DFT results

tetragonal Li2BaGeO4 [I-42m] | HLE16 | calculated band gap: 5.46 eV
GaAl2N3 [Pnnm] | HSEsol | calculated band gap: 4.74 eV [experimental value: GaAl2N3 (alloy, P63mc): band gap 4.87 eV (film, optical transmittance and reflectance)]
trigonal In2AlSbAs2 [P3m1] | PBEsol | calculated band gap: 0.00 eV
hexagonal CdPbSSe [P-6m2], in the unit cell of MgPbSSe | HSE06 | calculated band gap: 0.95 eV
monoclinic W2TeSeS2 [Cm] | DD-r²SCANH with spin-orbit coupling | calculated band gap: 1.28 eV
orthorhombic PbSc2Se4 [Pnma] | HSE06 | calculated band gap: 1.99 eV
orthorhombic Ta3SiTe6 [Pnma] | HSE06 | calculated band gap: 0.00 eV
triclinic Pb4La2O7 [P-1] | HSE06 | calculated band gap: 3.41 eV
rhombohedral Y6WO12 [R-3] | WC | calculated band gap: 3.10 eV
Cu2ZnGeSe4 [I-4] | revTPSS | calculated band gap: 0.00 eV [experimental value: band gap 1.38 eV (powder, diffuse reflectance)]
hexagonal Au5Ag [P-6m2] | r²SCAN | calculated band gap: 0.00 eV
Ga7P2As3Sb2 [Cm] | r²SCAN-L | calculated band gap: 0.35 eV